Calculated properties

Within r²SCAN, ScNi4Au (F-43m) (remark: the magnetic order is undecided) is found to have a maximum magnetic moment on an individual atom of 0.39 Bohr magnetons, a magnetisation μ0M of 0.19 T, an absolute value of the spin polarization at EF of 63 % and an energy of the lowest non-ferromagnetic order relative to the ferromagnetic state of 1.6 meV per magnetic atom.

Within r²SCAN, Cr2FeN (P6_3/mmc) is found to have a lowest ω_opt(Γ) (< 0 if imaginary) of 71.86 1/cm.

Ba4CmIr3O12 (C2/m) was studied in r²SCAN, where its volume per atom equals 14.9 A^3/atom.

Within a learned potential, in random cells that it relaxed and DFT didn't, Pt2GeP2S (P2_1) (pair: Ge S) is found to have a MLFF-predicted energy of ordering for MLFF-relaxed structures not relaxed in DFT of 151 meV per atom.

Within rVV10, zinc-blende InSb is found to have a compression modulus of 37 GPa. In the lab, InSb (F-43m) shows a bulk modulus of 47 GPa (zincblende).

rhombohedral LaFeO3 was studied in r²SCAN+U (remark: has imaginary modes; without LO-TO splitting), where its highest optical phonon frequency at Γ equals 684 1/cm. In experiments on LaFeO3 (Pnma), the highest zone-centre phonon is 642 cm⁻¹ (at 80 K, by Raman scattering, on a powder).

Mg4MnSe5 (I-4) was studied in r²SCAN+rVV10, where its compression modulus equals 52 GPa.

Within r²SCAN+rVV10, CaGeI4 (C2/m) is found to have a density of 4.53 g/cm^3, a decomposition energy ΔEd (compound minus competing phases) of 7 meV per atom and a cohesion energy of 3.09 eV per atom.

ZnZrF6 (R-3) (calculated at 300 K) was studied in r²SCAN, where its frequency at 50% cumulative lattice thermal conductivity equals 61 1/cm and its frequency at 90% cumulative lattice thermal conductivity equals 181 1/cm.

Within r²SCAN, HfNi2Zn3 (P6/mmm) is found to have a bandwidth of hyperbolic dispersion of 0.00 eV and an interband ε2 averaged over 800–2500 nm of 33.

Within r²SCAN+U and HSE06, 1:2 ordered perovskite Ba3CoNb2O9 is found to have a high-frequency dielectric constant of 4.59, an ionic part of the relative permittivity of 33.8, an index of refraction (n) of 2.14, a linear birefringence of 0.021, an optical reflectivity at photon energies below Eg of 0.132 and an electronic polarizability αe of 26.8 Å³ per formula unit.

Ta5N6 (P6_3/mcm) (calculated at 600 K) was studied in r²SCAN (remark: metallic, and in good metals electrons carry most of the heat; by r2SCAN, their part is 5.3 W/(m K) at 300 K; the lattice part leaves out scattering by electrons, so may be too high), where its κ_lat equals 4.7 W m-1 K-1, its isotopically pure κph equals 4.7 W m-1 K-1, its κph with boundary scattering for 100 nm grains equals 3.7 W m-1 K-1, its lattice thermal diffusivity equals 1.4 mm²/s, its heat capacity at constant volume (Cv) equals 3.44 MJ/(m³ K) and its anharmonic phonon linewidth as a percentage of phonon frequency (weighted by heat capacity) equals 2.4.